Crystal; Symmetry; Case; Theory; Remark; Mean atomic volume [A^3/atom]; experiment
Na2CuAg3Cl6; C2; -2.4% biaxial strain in the (100) plane; PBEsol; doubtful; 24.7; -
α-Ta2C; P-3m1; -; HSE06; -; 13.7; volume 13.77 Å³/atom (293 K, diffraction)